Compound	Space group	System	measured	Functional	Calculated band gap [eV]
K2NaCl3	P-3m1	-	-	r2SCAN+rVV10	5.8
FrLaMnSe3	Cmcm	-	-	HSE06	2.9
SrBiO3	R-3	-	-	r2SCAN	0.0
V4Co	Fmmm	P = 12 GPa	-	PBEsol	0.0
La2O	P4/mmm	(110)-oriented surface, 12.8 Å slab	-	HSE06	0.0
GeSiS4	I-4	-	-	HSE06	3.6
Ba2Ni(BO3)2	C2/m	-	-	HSE06	5.2
Pb2GaNbO6	P4/mmm	-	-	DD-PBE0	2.2
Tl2Ce2MnS6	C2/m	-	-	HSE06	1.5
Rb2KNa3F6	C2	-	-	HSE06	7.4
ScPaS4	C2/m	-	-	HSE06	2.4
Bi3InSe6	Cmc21	-	Bi1.5In0.5Se3 (alloy, R-3m): band gap 0.6 eV (film, optical)	r2SCAN+rVV10	1.2
CuH2P2O7	C2/c	-	-	HSE06	4.5
TlSn2Br5	I4/mcm	-	-	HSE06	3.0
ilmenite-type CdSnO3	-	-	band gap 3.07 eV (ilmenite)	DD-r2SCANH	3.7
GaNbMoO7	P1	-	-	r2SCAN+rVV10	2.0
SrCo3	R-3m	-	-	HSE12s	0.0
In2Al2PAs3	P3m1	-1.2% equibiaxial strain in (10-10)	-	PBEsol	0.8
ScZr7Ru	P1	treated as non-magnetic	-	r2SCAN	0.0
γ-Mg2GeO4	-	P = 10 GPa	Mg2GeO4 (spinel, Fd-3m): optical gap 5.1 eV (film, spectroscopic ellipsometry)	HSE06	5.7
Nb2Ti2CN2	Imm2	lattice fixed to that of Nb2Mo2CN2	-	HSE06	0.0
NpNi2Ge2	P4/mmm	+1.5% [001] uniaxial strain	-	r2SCAN	0.0
C14H14Cl2N4Pb	P2/c	-	-	HSE06	2.9
CdVBr4	C2/m	-	-	HSE06	3.1
InNb3S6	P63/mcm	-	-	HSE06	0.0
Na5AsSe4Br2	Amm2	-	-	r2SCAN+rVV10	1.5
SnGeSi	P-3m1	-	-	rSCAN	0.0
InPO4·H2O	P-1	-	-	r2SCAN	4.3
Ag2MgSiTe4	Pmn21	-	-	HSE06	1.5
YPdP	P63/mmc	-	-	OFR2	0.0
RbNa2PbF8	P2/m	-	-	HSE06	4.5
Sr2MgPtO6	Fm-3m	-	-	HSE06	0.7